Simulation summary

K3Li (Fm-3m)
functional: DFT-PBEsol
mass density: 0.925 g/cm3

magnesium silicide (Mg2Si) (Fm-3m), +2% [111] uniaxial strain
functional: DFT-PBEsol
a-axis length: 6.352 angstrom
mass density: 1.988 g/cm3
⟨dNN⟩: 2.738 angstrom
minimum distance from Mg to its nearest neighbors: 2.738 angstrom
longest center-to-vertex distance in the Mg coordination polyhedron: 2.787 angstrom
average Poisson strain: -0.343 %
measured: unstrained Mg2Si (Fm-3m): density 1.99 g/cm³ (300 K); unstrained Mg2Si (fluorite, Fm-3m): a = 6.39 Å (X-ray powder diffraction)

ZrTaNb2N4 (P-6m2)
functional: DFT-r2SCAN
volume: 10.9 Å3/atom

LiNiO2 (I41/a), double counting: following, kelvin: 600
functional: PBEsol+DMFT at 600 K, paramagnetic
Eg (DMFT, paramagnetic): 0.0 eV
maximum persistent local magnetic moment along one axis in the paramagnetic state (DMFT): 1.0 Bohr magnetons
largest single-axis instantaneous local moment from dynamical mean-field theory: 1.36 Bohr magnetons
measured: LiNiO2 (R-3m): band gap 0.4 eV (powder)

Pb(BF4)2 (P-4), wavelength: 1064
functional: at 1064 nm, r2SCAN carried to HSE06's gap by Miller's rule
maximum phase-matched d_eff at 1064 nm: 0.56 pm/V
phase-matched figure of merit d_eff²/n³ at 1064 nm: 0.10 pm²/V²
orientationally averaged second-order non-linear coefficient d for a 1064 nm pump: 0.52 pm/V
max. d_SHG (all polarizations parallel, λ = 1064 nm): 0.71 pm/V

IrTe2 (C2/m)
functional: DFT-r2SCAN
flat-surface absorptance averaged over the solar spectrum: 52 %
localized surface plasmon resonance quality factor −ε1/ε2 at 250 nm: 0.14
reflectance (250 nm): 44 %
luminous transmittance in daylight (10 nm film): 21 %
reflectance difference between polarizations at 250 nm: 7 points

Li3AgS2 (Ibam), gap: HSE06, wavelength: 589, thickness: 500
functional: r2SCAN+rVV10 with independent particles and HSE06's gap, at 589 nm
real part of the refractive index at 589 nm (provided the direct gap exceeds the photon energy): 2.28
refractive-index anisotropy Δn at 589 nm (when below the direct energy gap): 0.025

MgPtAs (F-43m), wavelength: 633, thickness: 10
functional: DFT-PBEsol
minimum plasma energy over polarizations: 5.83 eV
hyperbolic bandwidth: 0.00 eV
reflectance difference between polarizations at 633 nm: 0 points

TiOI (Pmmn)
functional: DFT-r2SCAN
minimum plasma energy over polarizations: 0.30 eV
flat-surface absorptance averaged over the solar spectrum: 63 %
localized surface plasmon resonance quality factor −ε1/ε2 at 633 nm: 0.00
reflectance (633 nm): 31 %
luminous transmittance in daylight (10 nm film): 63 %
reflectance difference between polarizations at 633 nm: 22 points

zirconium (Zr) (Fm-3m)
functional: DFT-r2SCAN
ρ(300 K): 34.7 uOhm cm
measured: Zr (P63/mmc): resistivity 42.4 μΩ cm (295 K)

arsenic trisulfide (As2S3) (P2_1)
functional: DD-r2SCANH with spin-orbit coupling
computed energy gap: 2.88 eV
measured: As2S3 (amorphous): optical gap 2.36 eV (298 K, Tauc gap)

sodium bismuth titanate (NaBiTi2O6) (Pmc2_1)
functional: DFT-HSE06
computed lowest direct bandgap: 3.85 eV
measured: Na0.5Bi0.5TiO3 (alloy, R3c): optical gap 3.03 eV (ceramic, UV-visible)

half-Heusler ScNiSb (F-43m), +2.4% [001] uniaxial strain
functional: DFT-PBEsol
remark: without LO-TO splitting
highest phonon wavenumber at q = 0 (without LO–TO splitting): 248 1/cm

YScN2 (P-4m2)
functional: DFT (LDA)
conduction-band effective mass: 0.72 m0

ScRh3 (Pm-3m)
functional: PET-OMAD-S (machine-learned potential)
isotropic shear modulus μ (Hill approximation): 82.40 GPa
E_VRH: 215.9 GPa
C11: 253.0 GPa
C12: 157.8 GPa
C44: 119.0 GPa
Poisson's ratio (Voigt–Reuss–Hill average): 0.310

TiVC2 (P4/mmm)
functional: DFT-PBEsol
C13: 122.2 GPa
C33: 652.1 GPa
C44: 194.8 GPa
directionally averaged bare plasma frequency: 5.054 eV
Drude plasma frequency for light polarized in the basal plane: 4.766 eV
Drude plasma frequency for light polarized along c: 5.586 eV

Li2UCl6 (P-31m)
functional: DFT-r2SCAN
remark: the magnetic order is undecided
total magnetic moment per atom: 0.22 μ_B/atom

half-Heusler TiNiSn (F-43m)
functional: DFT-PBE
volume: 17.6 Å3/atom
measured: volume 17.44 Å³/atom (diffraction)

half-Heusler CaAuBi, temperature: 300
functional: scattering in proportion to the density of states in r2SCAN with spin-orbit coupling
Seebeck coefficient α (no doping, 300 K, 1/τ ∝ DOS): -22 μV K⁻¹

cubic boron phosphide
functional: DFT-HSE06
computed energy gap: 1.97 eV
measured: band gap 2.0 eV (zinc blende)

monoclinic ferric arsenate (P2_1/c)
functional: r2SCAN+U
mass density: 4.30 g/cm3
ΔE vs. competing phases: -31 meV per atom
measured: density 4.32 g/cm³ (monoclinic, single crystal, specific gravity)

NiAgIr2 (P4/mmm)
functional: DFT (LDA)
lowest zone-center optical phonon frequency (negative if imaginary): 115.7 1/cm

Lu4B3C4 (C2/m)
functional: DFT-r2SCAN
total magnetic moment per atom: 0.00 μ_B/atom

LiPt2Al (Fm-3m)
functional: DFT-r2SCAN
computed energy gap: 0.00 eV